Benchmark for alpha-quartz GeO2 (P3221)

C12: expt.: 22 GPa (single crystal, Brillouin scattering) | calculated: SevenNet-0 (machine-learned potential) 15.99 GPa; r2SCAN 23.85 GPa; PET-OMat-S (machine-learned potential) 18.31 GPa; MACE-MPA-0 (machine-learned potential) 23.07 GPa; PBE 20.6 GPa; LDA 34.39 GPa; SevenNet-l3i5 (machine-learned potential) 21.3 GPa; PET-OMAD-S (machine-learned potential) 20.04 GPa; PBEsol 21.31 GPa; rigid-ion Morse (force field) -11.03 GPa
C13: expt.: 32 GPa (single crystal, Brillouin scattering) | calculated: SevenNet-0 (machine-learned potential) 22.11 GPa; PBEsol 23.6 GPa; r2SCAN 25.24 GPa; rigid-ion Morse (force field) -6.17 GPa; PET-OMAD-S (machine-learned potential) 21.63 GPa; PET-OMat-S (machine-learned potential) 23.19 GPa; SevenNet-l3i5 (machine-learned potential) 25.14 GPa; PBE 23.84 GPa; MACE-MPA-0 (machine-learned potential) 26.73 GPa; LDA 31.53 GPa
Density: expt.: 4.228 g/cm³ (hexagonal, α-quartz type); 4.23 g/cm³ (hexagonal, 298 K); 4.2797 g/cm³ (α-quartz type, 299 K, X-ray density); 4.25 g/cm³ (hexagonal, 298 K) | calculated: LDA 4.476 g/cm³; r²SCAN+rVV10 4.39 g/cm³; PBEsol 4.251 g/cm³; HSE06 4.11 g/cm³; PBE 4.031 g/cm³; r2SCAN 4.257 g/cm³
Heat capacity at 300 K: expt.: 12.45 cal/(mol K) (heat capacity, hexagonal, 298.15 K) | calculated: r²SCAN, quasi-harmonic to first order, at constant pressure, with the electrons' part, if any 52.5 J/(K mol GeO2); PBEsol 53.64 J/(K mol GeO2); PET-OMAD-S (machine-learned potential) 53.76 J/(K mol GeO2)
Volume: expt.: 13.54 Å³/atom (298 K, diffraction) | calculated: rigid-ion Morse (force field) 16.62 Å³/atom; PET-OMAD-S+D3(BJ) (machine-learned potential) 13.08 Å³/atom; rev-vdW-DF2 13.51 Å³/atom; PET-OMat-S (machine-learned potential) 14.39 Å³/atom; WC 13.25 Å³/atom; MACE-MPA-0+D3(BJ) (machine-learned potential) 13.77 Å³/atom; CHGNet 0.3.0 (machine-learned potential) 14.42 Å³/atom; r2SCAN 13.59 Å³/atom; HSE06 14.08 Å³/atom; SCAN 13.35 Å³/atom; LDA 12.78 Å³/atom; PBE 14.37 Å³/atom; MACE-MPA-0 (machine-learned potential) 14.37 Å³/atom; PBEsol 13.62 Å³/atom
Highest zone-center phonon (calculated without LO-TO splitting): expt.: 960 cm⁻¹ (Raman) | calculated: MACE-MPA-0 (machine-learned potential) 850.6 cm⁻¹; PET-OMat-S (machine-learned potential) 885.6 cm⁻¹; rigid-ion Morse (force field) 1041 cm⁻¹; PET-OMAD-S (machine-learned potential) 898.2 cm⁻¹; PBEsol 902.6 cm⁻¹; PET-OMAD-S+D3(BJ) (machine-learned potential) 894.7 cm⁻¹; LDA 914 cm⁻¹; PBE 882.3 cm⁻¹; r2SCAN 944 cm⁻¹